[r2SCAN] tetragonal Pd4Ca2GeSi3 [No. 115]: interband contribution to ε_2 at 0.5 eV = 44, interband contribution to ε_2 at 0.75 eV = 61, interband contribution to ε_2 at 1 eV = 37, interband contribution to ε_2 at 1.25 eV = 32, interband contribution to ε_2 at 1.5 eV = 21, interband contribution to ε_2 at 2 eV = 9.5
[r2SCAN] La2PtSn2 [C2/m]: shear modulus G = 34.3 GPa, modulus of elasticity = 89.1 GPa, Poisson's ratio = 0.30, theoretical density = 8.58 g/cc, bulk modulus (K) = 73.9 GPa, universal anisotropy factor A_U = 0.31
[r2SCAN] rhombohedral AlLiK2H6 [No. 166], evaluated at temperature T = 300 K: a-axis phonon thermal conductivity κ_ph = 5.1 W/(m·K), κ_ph ∥ b = 5.1 W/(m·K), lattice part of the thermal conductivity along c = 4.5 W/(m·K)
[HSE06] akimotoite (MgSiO3) [R-3], In substituting for Si, 1 in 8: computed largest spacing between adjacent energy levels near the Fermi level = 6.300 eV, computed electronic gap between occupied and empty levels = 0.000 eV, net spin magnetization integrated over the cell = 1 μ_B, maximum local spin moment = 0.101 μ_B; vs lab value: undoped MgSiO3 (enstatite, Pbca): band gap 8.8 eV (300 K, normal-incidence specular reflectance)
[r2SCAN] K2AlH5 [P4/mmm]: heat of formation = -0.32 eV per atom
[r2SCAN shifted to the HSE06 gap] tetragonal TiCuF6 [No. 139]: refractive index in the long-wavelength limit = 1.50, high-frequency dielectric constant = 2.25, index of refraction n for 589 nm light = 1.51, long-wavelength birefringence = 0.005, double refraction for 589 nm light = 0.003, Abbe number V_d = 49
[r2SCAN+rVV10] monoclinic C14H16N2O6Zn [No. 14]: shear modulus G = 8.8 GPa, modulus of elasticity = 23.3 GPa, Poisson's ratio = 0.33, theoretical density = 1.78 g/cc, bulk modulus (K) = 18.5 GPa, universal anisotropy factor A_U = 1.6
[HSE06 + spin-orbit coupling] 1T-TiSe2 [P-3m1]: intrinsic thermopower at 300 K with a scattering rate proportional to the density of states = 83 μV/K, intrinsic thermopower at 600 K with a scattering rate proportional to the density of states = 74 μV/K, intrinsic thermopower at 900 K with a scattering rate proportional to the density of states = 59 μV/K
[r2SCAN] GaN(10-10) contacted by TiH2: interfacial energy per unit area (γ_int) = -0.53 J/m^2
[HSE06] InGaAs2(001) [zincblende (100)] grown on CdGeAs2(100), fit 4 (remark: not checked against measurements): E_v(InGaAs2) - E_v(CdGeAs2) = -0.02 eV, E_c(InGaAs2) - E_c(CdGeAs2) = 0.11 eV
[r2SCAN] tetragonal Ca4SbAsO [No. 107]: per-atom electron population of the occupied As(4p) states = 5.0, centroid of the occupied As 4p PDOS (E_VBM = 0) = -1.31 eV, per-atom electron population of the occupied O(2p) states = 5.4, centroid of the occupied O 2p PDOS (E_VBM = 0) = -3.67 eV
[r2SCAN+rVV10] LiAlSi(110)/Cu2O(110) interface: shortest nearest-neighbor distance across the interface = 1.82 Å
[r2SCAN+rVV10 shifted to the HSE06 gap] monoclinic (NH4)2SrFe(CN)6 [No. 14]: refractive index along the b axis at 589 nm = 1.72, refractive index along c* at a wavelength of 589 nm = 1.73, n (E ∥ a, λ = 589 nm) = 1.73
[HSE06] sapphire (Al2O3), C_O–N_O center: binding energy (neutral pair from neutral constituents, positive = bound) = 2.22 eV
[r2SCAN] MgAg3 [P63/mmc]: atomic volume = 17.4 Å^3/atom; vs lab value: MgAg3 (Pm-3m): volume 17.34 Å³/atom (diffraction)
[r2SCAN+rVV10] monoclinic C16H17N5O2 [No. 9]: computed min. direct gap = 3.00 eV
[r2SCAN+rVV10] trigonal InHgSeBr [No. 156]: computed direct band gap with SOC = 1.33 eV
[r2SCAN+rVV10 with HSE06 band edges] BiTaO4(110) grown on BAs(110): E_v(BiTaO4) - E_v(BAs) = -3.51 eV, E_c(BiTaO4) - E_c(BAs) = -1.05 eV
[HSE06] monoclinic TaLi5O5 [No. 12], point defect Co_Li, 4i site at (0.29, 0, 0.15): ε(3+/2+) − E_v = 0.31 eV, E_c − ε(3+/2+) = 5.05 eV, ε(2+/+) − E_v = 1.61 eV, E_c − ε(2+/+) = 3.75 eV, ε(+/0) − E_v = 4.19 eV, donor ionization energy (+/0) = 1.18 eV
[HSE06] BaP4Te2 [Pnma], N on P's site, site 8d at 0.07 0.01 0.46 (remark: further charges may be stable): ε(0/2-) − E_v = 1.51 eV, E_c − ε(0/2-) = 0.20 eV
[r2SCAN] cubic OsMg2H6 [No. 225], 189Os Mössbauer spectrum: isomer shift δ at the Os site referred to the iridium-189 source = -0.03 mm/s, nuclear quadrupole coupling constant of osmium = 0.00 mm/s
[r2SCAN] rhombohedral ZnCd5MgTe7 [No. 160], +1% strain applied along the [11-20] axis: effective mass of electrons = 0.11 m_e
[HSE06] tetragonal Zn2HgMgSe4 [No. 121]: computed min. direct gap = 1.92 eV, computed energy gap including spin-orbit interaction = 1.78 eV, theoretical density = 5.50 g/cc, signed distance to the hull of all other phases (positive above) = 16 meV per atom
[r2SCAN] rhombohedral Sn2Zn2Ni3 [No. 160]: energy width ΔE of the hyperbolic window = 0.00 eV, absorptive part ε_2 of the interband dielectric function averaged from 800 to 2500 nm = 23